Zr(0001)/AgYTe2(100) interface by r²SCAN+rVV10 (remark: this method failed a lab check: work of separation) => work of separation 2.01 J m-2
h-zirconium ruthenium phosphide (space group P-62m, No. 189), (11-20) biaxial strain, ε = +0.5% by DFT (PBEsol) => atomic volume 15 Å3/atom
PbCrO4 (space group P21/c) by BEEF-vdW => cell parameter a 6.998 Å, cell length b 7.715 Å, cell length c 8.901 Å, lattice parameter β 126.72 deg; vs observed: b = 7.41, c = 6.779 Å (monazite-type monoclinic, 300 K, P21/n setting, powder XRD, on the paper's own axes)
I-42d SiO2(110) on Pm-3m LaAlO3(110) by r²SCAN+rVV10 with HSE06 band edges => valence band offset (SiO2 relative to LaAlO3) -1.91 eV, conduction band offset (SiO2 relative to LaAlO3) 1.05 eV; vs observed: the interface of SiO2 with LaAlO3: valence band offset 2.5 eV (LaAlO3's edge is the higher)
Ti4AuInC2 (space group P-6m2) by r2SCAN meta-GGA => total spin magnetic moment with spin-orbit coupling 0.39 μB per formula unit
La2Pd3CuGa4 (space group P-4m2, No. 115) by r2SCAN meta-GGA => optical dielectric constant (real part, 633 nm) -11, imaginary permittivity ε″ at 633 nm 14
cubic potassium metaantimonate by r2SCAN meta-GGA => electric field gradient V_zz at Sb 5.57 ×10²¹ V/m², quadrupole asymmetry parameter for antimony 0.74, Sb quadrupolar coupling constant C_Q (absolute value) 73.1 MHz, Sb NQR frequency ν_NQR (highest line) 20.2 MHz
SrPd2Si2 (space group I4/mmm) by r2SCAN meta-GGA => calculated electronic band gap 0.0 eV
RaAs (space group P-62m, No. 189) by r²SCAN+rVV10 => shortest As–As bond length 2.48 Å, minimum radium–arsenic bond distance d_min 3.38 Å
Hf4Fe2In5 (space group P2/m, No. 10) by r2SCAN meta-GGA => intraband plasma frequency 3.33 eV, rms electron group velocity at E_F 4.58 ×10⁵ m/s, resistivity–mean free path product (ρλ) 22.1 ×10⁻¹⁶ Ω m², smallest intraband plasma frequency 2.22 eV, max. plasma freq. 4.44 eV, resistivity scaling figure of merit ρλ for the best axis 13.3 ×10⁻¹⁶ Ω m²
La2Al3Si (space group Pmm2, No. 25) by r2SCAN meta-GGA => G-modulus 55.6 GPa, modulus of elasticity in tension 133 GPa, Poisson's ratio ν 0.19, ρ_calc 4.39 g/cm^3, inverse volume compressibility 69.8 GPa, universal anisotropy factor A_U 0.30
GaV2O4 (space group I41/amd, No. 141) by r²SCAN+U => DOS at the Fermi level 0.13 per eV per atom
Sr2Sn (space group Pnma, No. 62) by HSE06 + spin-orbit coupling => relaxation-time-normalized electrical conductivity of the undoped crystal parallel to the a axis at 300 K 2.8e-05 ×10¹⁸ per Ω m s, relaxation-time-normalized electrical conductivity of the undoped crystal parallel to the a axis at 600 K 0.019 ×10¹⁸ per Ω m s, relaxation-time-normalized electrical conductivity of the undoped crystal parallel to the a axis at 900 K 0.21 ×10¹⁸ per Ω m s, conductivity-to-relaxation-time ratio (undoped, b direction, 300 K) 3.2e-05 ×10¹⁸ per Ω m s, conductivity-to-relaxation-time ratio (undoped, b direction, 600 K) 0.023 ×10¹⁸ per Ω m s, conductivity-to-relaxation-time ratio (undoped, b direction, 900 K) 0.26 ×10¹⁸ per Ω m s
a-ZrO2 with a crystalline TaZrN2 overlayer, interfacial oxygen 4.5 nm⁻² by r2SCAN meta-GGA (remark: a learned potential made the glass) => vacuum work function of the electrode cleaved from the insulator 5.805 eV
Rb2Au3 (space group Immm, No. 71) by r2SCAN meta-GGA => T_c assuming an effective Coulomb repulsion μ* of 0.10 0.00 K, T_c assuming an effective Coulomb repulsion μ* of 0.16 0.00 K
MoIr3 (space group P63/mmc, No. 194), +1.5% biaxial strain parallel to (0001), zero out-of-plane strain by r2SCAN meta-GGA => frequency of the lowest Γ-point optical mode (negative values denote imaginary frequencies) 92.70 cm⁻¹
barium hexafluoroarsenate (Ba(AsF6)2) (space group P1, No. 1), arsenic self-interstitial (As(i)) by HSE06 hybrid DFT => transition level ε(3+/+) measured from the VBM 2.55 eV, transition level ε(3+/+) measured down from the CBM 5.50 eV
Au2Mg (space group P63/mmc, No. 194) by sX-LDA => calculated electronic band gap 0.0 eV
UAsS (space group P4/nmm, No. 129) by r2SCAN meta-GGA => S quadrupolar coupling constant C_Q (absolute value) 2.75 MHz, S NQR frequency ν_NQR (highest line) 1.37 MHz
Au6In2Sb (space group P-3m1, No. 164) by r2SCAN meta-GGA => absorptive part of the interband relative permittivity at 0.5 eV 119, absorptive part of the interband relative permittivity at 0.75 eV 51, absorptive part of the interband relative permittivity at 1 eV 33, absorptive part of the interband relative permittivity at 1.25 eV 25, absorptive part of the interband relative permittivity at 1.5 eV 22, absorptive part of the interband relative permittivity at 2 eV 17
VRhGa (space group P-62m) by r2SCAN meta-GGA => atomic volume 14 Å3/atom
Li2CaNiF6 (space group R3, No. 146) by r²SCAN+U => formation energy -3.2 eV/atom
SbAs2P (space group P4mm) by r2SCAN meta-GGA => electric field gradient V_zz at Sb -8.14 ×10²¹ V/m², quadrupole asymmetry parameter for antimony 0.00, Sb quadrupolar coupling constant C_Q (absolute value) 107 MHz, Sb NQR frequency ν_NQR (highest line) 32.1 MHz, electric field gradient V_zz at P 1.17 ×10²¹ V/m², quadrupole asymmetry parameter for phosphorus 0.00
Ag2Ga2Se3S (space group C2, No. 5) by HSE06 + spin-orbit coupling => intrinsic thermopower at 900 K -681 μV/K